Crystal  Space group  System  Theory  Mean atomic volume [Å^3/atom]  lab value
orthorhombic La4Au3Ga  Pmm2, #25  -  r2SCAN  27.9  -
tetragonal PbSnAs2  I-42d, #122  -  optB88-vdW  30.4  -
orthorhombic Ga5PAs2Sb2  Imm2, #44  -  r2SCAN  24.5  -
orthorhombic CoNi3B2  Fmm2, #42  -  r2SCAN  8.6  -
orthorhombic Ba2SmInSe5  Cmc21, #36  -  PBE  31.2  volume 29.67 Å³/atom (153 K, diffraction)
tetragonal GaGe2Sb  I-42d, #122  at p = 4.5 GPa  r2SCAN  24.3  -
hexagonal CaCu4Ga6  P-6m2, #187  -  r2SCAN  15.7  -
tetragonal Sc12CuIn3  P4/mmm, #123  -  r2SCAN  22.4  -
orthorhombic AgAl(SeO3)2  Pna21, #33  -  r2SCAN  13.3  -
monoclinic V4O7F5  C2, #5  -  r²SCAN+U  12.0  -
tetragonal Ti2Ru4AgAl3  P4mm, #99  -  r²SCAN+rVV10  14.2  -
Sc4O3N  Pm-3m  -  r2SCAN  11.0  -